| Crystal | Symmetry | Case | measured | Functional | Remark | Result |
|---|---|---|---|---|---|---|
| TiTaNb2 | Fm-3m | - | - | PBEsol | - | average DOS within approximately ±0.2 eV of the Fermi level 1.805 states/eV per atom; average electron speed at the Fermi level 4.164 10⁵ m/s; ħω_p (directional average) 7.927 eV; mean ρ0 × λ over crystal directions 3.958 10⁻¹⁶ Ω m² |
| B2 TiRu | Pm-3m | - | - | PBE | - | average DOS within approximately ±0.2 eV of the Fermi level 0.267 states/eV per atom; average electron speed at the Fermi level 6.426 10⁵ m/s |
| IrAsI | P3m1 | freestanding sheet, N = 3 layers | - | PBE+D3(BJ) | - | average DOS within approximately ±0.2 eV of the Fermi level 0.559 states/eV per atom |
| hcp silver | P6_3/mmc | (0001) biaxial strain, ε = -0.5% | unstrained Ag (Fm-3m): plasma energy 9 eV (approximate, Drude plasma energy), plasma energy 9.2 eV (Drude fit with constant interband permittivity) | PBE | - | average DOS within approximately ±0.2 eV of the Fermi level 0.293 states/eV per atom; average electron speed at the Fermi level 13.12 10⁵ m/s; ħω_p (directional average) 8.911 eV; basal-plane Drude plasma energy ħω_p 8.909 eV; ωp ∥ c 8.914 eV; mean ρ0 × λ over crystal directions 8.605 10⁻¹⁶ Ω m² |
| ZnIn2 | Fm-3m | - | - | PBEsol | - | average DOS within approximately ±0.2 eV of the Fermi level 0.361 states/eV per atom; average electron speed at the Fermi level 13.39 10⁵ m/s; G_VRH 13.30 GPa; polycrystalline Young's modulus (Hill) 36.64 GPa; elastic stiffness constant C11 70.82 GPa; elastic stiffness constant C12 39.14 GPa |
| hcp lutetium | - | - | - | WC | - | average DOS within approximately ±0.2 eV of the Fermi level 1.634 states/eV per atom; average electron speed at the Fermi level 3.053 10⁵ m/s |
| fcc aluminum | - | at a pressure of 6 GPa | Al (Fm-3m) at ambient pressure: plasma energy 14.98 eV, product of resistivity and mean free path 7.6 10⁻¹⁶ Ω m² (single crystal, by Fuchs' model, residual resistivity against thickness) | PBE | - | average DOS within approximately ±0.2 eV of the Fermi level 0.376 states/eV per atom; average electron speed at the Fermi level 14.76 10⁵ m/s; ħω_p (directional average) 12.40 eV; mean ρ0 × λ over crystal directions 5.014 10⁻¹⁶ Ω m² |
| rhodium metal (Rh) | Fm-3m | at a pressure of 5 GPa | Rh (Fm-3m) at ambient pressure: shear modulus 149.9 GPa, Young's modulus 378.54 GPa, C11 413 GPa (single crystal), C12 194 GPa (single crystal) | PBEsol | - | average DOS within approximately ±0.2 eV of the Fermi level 1.237 states/eV per atom; average electron speed at the Fermi level 6.320 10⁵ m/s; G_VRH 185.2 GPa; polycrystalline Young's modulus (Hill) 466.4 GPa; elastic stiffness constant C11 506.6 GPa; elastic stiffness constant C12 230.8 GPa |
| rock-salt HfN | Fm-3m | - | HfN (Fm-3m): plasma energy 8.09 eV (film, 295 K, Drude-Lorentz fit to published optical spectra) | r²SCAN | - | average DOS within approximately ±0.2 eV of the Fermi level 0.298 states/eV per atom; average electron speed at the Fermi level 11.13 10⁵ m/s; ħω_p (directional average) 9.318 eV; mean ρ0 × λ over crystal directions 6.614 10⁻¹⁶ Ω m² |
| L12 TaCo3 | Pm-3m | +1% strain applied along the [001] axis | - | PBEsol | - | average DOS within approximately ±0.2 eV of the Fermi level 0.979 states/eV per atom; average electron speed at the Fermi level 2.539 10⁵ m/s; ħω_p (directional average) 4.398 eV; basal-plane Drude plasma energy ħω_p 4.387 eV; ωp ∥ c 4.418 eV; mean ρ0 × λ over crystal directions 9.451 10⁻¹⁶ Ω m² |
| Ti2Nb3CN4 | Immm | (010) surface plane, film 6.5 angstroms in thickness | - | PBEsol | - | average DOS within approximately ±0.2 eV of the Fermi level 0.427 states/eV per atom |
| TaMoCN | P3m1 | - | - | r²SCAN | - | average DOS within approximately ±0.2 eV of the Fermi level 0.248 states/eV per atom |
| CsCl-type MgPd | - | (001) biaxial strain, ε = -1% | - | MS2 | - | average DOS within approximately ±0.2 eV of the Fermi level 0.401 states/eV per atom; half-trace of the in-plane stress tensor (compression negative) 2.124 GPa |
| BeCu2S2 | I4/mmm | - | - | r2SCAN+rVV10 | - | average DOS within approximately ±0.2 eV of the Fermi level 0.245 states/eV per atom |
| Ru3Ir | P-6m2 | - | - | PBEsol | - | average DOS within approximately ±0.2 eV of the Fermi level 0.751 states/eV per atom; average electron speed at the Fermi level 6.128 10⁵ m/s; ħω_p (directional average) 7.996 eV; basal-plane Drude plasma energy ħω_p 8.347 eV; ωp ∥ c 7.243 eV; mean ρ0 × λ over crystal directions 5.239 10⁻¹⁶ Ω m² |
| Pt2STe | - | sheet, two layers, parallel, S over Pt | - | LDA | - | average DOS within approximately ±0.2 eV of the Fermi level 0.581 states/eV per atom |
| face-centered cubic zirconium | - | - | - | PW91 | - | average DOS within approximately ±0.2 eV of the Fermi level 1.428 states/eV per atom; average electron speed at the Fermi level 5.085 10⁵ m/s; ħω_p (directional average) 6.890 eV; mean ρ0 × λ over crystal directions 5.680 10⁻¹⁶ Ω m² |
| γ-TiCu | P4/nmm | - | - | r²SCAN | - | average DOS within approximately ±0.2 eV of the Fermi level 0.580 states/eV per atom; average electron speed at the Fermi level 3.934 10⁵ m/s |
| Y2C | R-3m | +1.5% uniaxial strain along [0001] | - | PBEsol | - | average DOS within approximately ±0.2 eV of the Fermi level 0.919 states/eV per atom; average electron speed at the Fermi level 2.362 10⁵ m/s; ħω_p (directional average) 2.622 eV; basal-plane Drude plasma energy ħω_p 2.974 eV; mean ρ0 × λ over crystal directions 17.69 10⁻¹⁶ Ω m²; basal-plane resistivity scaling figure of merit (ρ0λ) 14.03 10⁻¹⁶ Ω m² |
| Zr2Ag | - | (001) film, about 12 Å thick, with Ti for the outermost Zr | - | r²SCAN | doubtful | average DOS within approximately ±0.2 eV of the Fermi level 0.724 states/eV per atom; degree of spin polarisation around EF 12.83 % |
| MoTaW2 | P4mm | - | - | PBEsol | - | average DOS within approximately ±0.2 eV of the Fermi level 0.421 states/eV per atom; average electron speed at the Fermi level 7.520 10⁵ m/s; G_VRH 128.3 GPa; polycrystalline Young's modulus (Hill) 334.4 GPa; elastic stiffness constant C11 486.4 GPa; elastic stiffness constant C12 184.2 GPa |
| Al3Ag | P4/mmm | - | - | LDA | - | average DOS within approximately ±0.2 eV of the Fermi level 0.336 states/eV per atom |
| TiTe2 | - | sheet, two layers, turned 180°, Te over a deeper Te | - | LDA | - | average DOS within approximately ±0.2 eV of the Fermi level 0.497 states/eV per atom; binding energy per unit area between the two layers 0.264 J m-2 |
| K | Im-3m | -1.6% biaxial strain in the (110) plane | unstrained K (bcc, Im-3m): plasma energy 3.72 eV (optical) | PBEsol | - | average DOS within approximately ±0.2 eV of the Fermi level 0.731 states/eV per atom; average electron speed at the Fermi level 8.346 10⁵ m/s; ħω_p (directional average) 4.251 eV; mean ρ0 × λ over crystal directions 21.58 10⁻¹⁶ Ω m²; ΔE vs. the undeformed cell 0.654 meV per atom; half-trace of the in-plane stress tensor (compression negative) -0.110 GPa |